Q: What does r2SCAN, from the optical spectrum give for NbBr2F2 in I4/mmm, tetragonal?
A: The ωp,intra is 1.14 eV.

Task: estimate the r2SCAN result for NbTc2Ge in Fm-3m, cubic.
Answer: ρ_calc 10.03 g/cc, E_hull (compound itself excluded from the hull) 10 meV/atom, cohesive energy (E_coh) 6.03 eV atom⁻¹ and density of states at the Fermi energy 0.60 per eV per atom

Task: estimate the PBE result for RbBiS2 in R-3m, rhombohedral.
Answer: volume 29.5 Å3/atom

Q: What does LDA+SOC give for InAl2BN4 in P-42m, tetragonal?
A: The conduction-band effective mass is 0.29 m_e.

Q: What does RPBE give for YWO4Br in P-1, triclinic (compare: mixture)?
A: The volume V from the Hammer–Hansen–Nørskov functional (RPBE) is 19.34 Å3/atom and the ΔEf (RPBE) is -2.441 eV atom⁻¹.

Q: What does PBEsol give for InAl2P2As in P3m1, trigonal (on the lattice of InGa2P2As)?
A: The mean NN distance is 2.413 Å and the avg. NN distance at the Al site (4 neighbors) is 2.427 Å.

Q: What does HSE06 give for InSn2I5 in I4/mcm, tetragonal?
A: The calculated direct gap Eg^dir is 2.12 eV.

Task: estimate the PBE result for Ba2BiNbO6 in R3, rhombohedral.
Answer: ρ_calc 6.90 g/cc, E_hull (compound itself excluded from the hull) 25 meV/atom and cohesive energy (E_coh) 5.67 eV atom⁻¹

Task: estimate the r2SCAN+rVV10 result for Na2TlAu3Te3 in R-3c, rhombohedral (no spin).
Answer: ρ_calc 8.31 g/cc, cohesive energy (E_coh) 3.05 eV atom⁻¹ and density of states at the Fermi energy 0.027 per eV per atom

Task: estimate the r2SCAN result for Na2OsCl6 in P21/c, monoclinic.
Answer: calculated band gap 0.44 eV

Task: estimate the r2SCAN result for NaIO3 in Pnma, orthorhombic.
Answer: net magnetic moment μ 0.00 Bohr magnetons per atom

Q: What does r2SCAN give for BaPrFe2Si6 in P4mm, tetragonal (remark: 4f moments left out; the magnetic order is undecided)?
A: The net magnetic moment μ is 0.24 Bohr magnetons per atom.

Task: estimate the PBEsol result for MgZn3Se4 in Cm, monoclinic.
Answer: ρ_calc 4.772 g/cc, mean NN distance 2.455 Å, cell parameter a 14.96 Å, cell length b 4.032 Å, unit-cell edge length c 6.991 Å and β (conventional cell) 117.8 deg

Q: What does PET-OMAD-S (machine-learned potential) give for WV2Ru in Fm-3m, cubic (remark: without LO-TO splitting)?
A: The ω_max(Γ) is 267 cm^-1.

Q: What does r2SCAN give for MgZr5 in R3m, rhombohedral?
A: The ρ_calc is 5.79 g/cc, the E_hull (compound itself excluded from the hull) is 50 meV/atom, the cohesive energy (E_coh) is 4.98 eV atom⁻¹ and the density of states at the Fermi energy is 0.97 per eV per atom.

Q: What does r2SCAN give for Pd2CoNiGe2Si2 in Pm, monoclinic (1 + 1 superlattice)?
A: The calculated band gap is 0.00 eV.

Q: What does r2SCAN+rVV10 give for NaYCS in C2/m, monoclinic?
A: The volume is 18.4 Å3/atom.

In the lab, BaCu2S2 (α, Pnma) shows a band gap of 2.3 eV.
Q: What does r2SCAN+rVV10 give for BaCu2S2 in P-3m1?
A: The calculated direct gap Eg^dir is 1.22 eV.

Q: What does PBEsol give for AgLi in I41/amd, tetragonal?
A: The density of states within about 0.2 eV of the Fermi energy is 0.318 states/eV per atom, the mean magnitude of the group velocity on the Fermi surface is 8.873 10⁵ m/s, the shear modulus (VRH average) is 20.58 GPa, the polycrystalline Young's modulus (Hill) is 54.68 GPa, the C11 is 60.53 GPa and the C12 is 42.87 GPa.

Q: What does r2SCAN give for MgRh4Ir4 in I4/mmm, tetragonal?
A: The volume is 14.2 Å3/atom.

Task: estimate the PBEsol result for antifluorite Na2S (at 1.5 GPa).
Answer: calculated band gap 2.56 eV

Task: estimate the r2SCAN result for Li2AgLuCl6 in P312.
Answer: calculated band gap 4.30 eV

In experiments on HfGeS (P4/nmm), the volume is 17.25 Å³/atom (diffraction).
Q: What does r2SCAN+rVV10 give for HfGeS in P4/nmm?
A: The volume is 17.2 Å3/atom.

Q: What does HSE06 give for RbLiF2 in I-42d, tetragonal?
A: The calculated direct gap Eg^dir is 8.68 eV.